First-principles data

Hg3Ga2Te5Br2 in No. 1 by r2SCAN+rVV10 => E_f -0.4 eV per atom
SrGeSi3O9 in No. 188, ion: Cu, by: interstitial by the learned potential PET-MAD (on structures that it relaxed and DFT didn't) => migration energy of interstitial copper from a machine-learned potential 1.38 eV
HgAsO3 in No. 162, start: r²SCAN by G0W0@r2SCAN => smallest direct energy gap from single-shot GW with r²SCAN orbitals and eigenvalues 3.86 eV, minimum direct gap minus fundamental gap from G0W0 on top of r2SCAN 0.50 eV
AuCuAl in F-43m by r²SCAN => density of states within about 0.2 eV of the Fermi energy 0.347 states/eV per atom, mean Fermi velocity ⟨v_F⟩ 12.12 10⁵ m/s, elastic stiffness constant C11 127.7 GPa, elastic stiffness constant C12 114.1 GPa, elastic stiffness constant C44 -0.41 GPa, unscreened plasma energy averaged over polarisation directions 9.167 eV
SiO2: α-quartz with 2 C, 1 O and 2 H added, structure 94bde3 by PBEsol => energy relative to the initial configuration 0.24 eV
CsCl-type CsI in Pm-3m by GGA-PBE => calculated bandgap energy 3.7 eV [experimental value: band gap = 6.2 eV]
Ir2BeB2 in No. 139 by isotropic Eliashberg theory in r2SCAN => T_c (iso. Eliashberg, r2SCAN) 0.0 K
Cu2CoI4 in No. 121, double counting: following, kelvin: 600 by PBEsol+DMFT at 600 K => proportion of states on the magnetic ions at the poorer edge of the DMFT band gap, defined as 0 if the gap is absent or set by a broad band 9 %
RbAuF4 in No. 140 by GGA-PBE => ρ 4.79 g/cm^3, energy relative to the most stable decomposition products -121 meV atom⁻¹, cohesive energy per atom 3.21 eV per atom [experimental value: density = 5.25 g/cm³ (KBrF4 type, powder, X-ray density)]
Ge2Te3I4 in P-3m1 by r2SCAN+D4 => ρ 5.36 g/cm^3, energy relative to the most stable decomposition products 31 meV atom⁻¹
PtIn2 in Fm-3m by GGA-PBEsol => ρ 10.91 g/cm^3, mean nearest-neighbour distance 2.759 angstrom, a 6.371 angstrom, average Pt-site bond length (8 nearest neighbors) 2.759 angstrom [experimental value: density = 10.94 g/cm³ (damiaoite, given as specific gravity), a = 6.366 Å (cubic)]
Li3Sr3H7I2 in P4mm by GGA-PBEsol => calculated smallest direct band-gap energy E_g,dir 2.42 eV
MoNb2N3 in No. 187 by PET-OMAD-S (machine-learned potential) => atomic volume 10 A^3/atom
Li2PNO2 in Cmc21, C substituting for N, 25% C by r²SCAN => a 8.983 angstrom, lattice constant b 5.417 angstrom, cell length c 4.797 angstrom, average distance from the dopant site to its 2 nearest neighbors 1.728 angstrom, relative change in volume per atom 2.300 %
LaYC2I2 in No. 8, two-dimensional (2D) nanosheet, 2-layer slab by optB88-vdW => cleavage energy 0.3 J/m2
w-BN, biaxial ε_∥ = +1.6%, (11-20) plane by GFN1-xTB (tight binding) => atomic volume 6 A^3/atom [experimental value: unstrained BN (F-43m): volume = 5.91 Å³/atom (diffraction)]
KSnVO4 in Cmcm by r2SCAN+rVV10 => magnetic moment 0.0 μ_B/atom
Hf3Te2 in No. 139 by r2SCAN+rVV10 => ρ 10.60 g/cm^3, energy relative to the most stable decomposition products -30 meV atom⁻¹, cohesive energy per atom 5.72 eV per atom, DOS(E_F) 0.38 per eV per atom
AgIn in P3m1 by BLYP => atomic volume 25 A^3/atom
CaEu3Pt4 in Pmm2 by GGA-PBE => E_f -1.0 eV per atom
BaSrCo2O5 in No. 127 by r2SCAN+U => ρ 5.75 g/cm^3
ReB2-type OsB2 by HSE06+D3 => ρ 13.45 g/cm^3, energy relative to the most stable decomposition products 22 meV atom⁻¹ [experimental value: OsB2 (orthorhombic, Pmmn): density = 12.83 g/cm³ (theoretical density)]
A15 Mo3Ge by GGA-PBE (remark: doubtful) => density of states within about 0.2 eV of the Fermi energy 0.468 states/eV per atom
CdS in Cmcm by GGA-PBE => ρ 4.68 g/cm^3, energy relative to the most stable decomposition products 228 meV atom⁻¹, cohesive energy per atom 2.33 eV per atom [experimental value: CdS (P63mc): cohesive energy = 131.6 kcal/mol; CdS (wurtzite, P63mc): density = 4.83 g/cm³]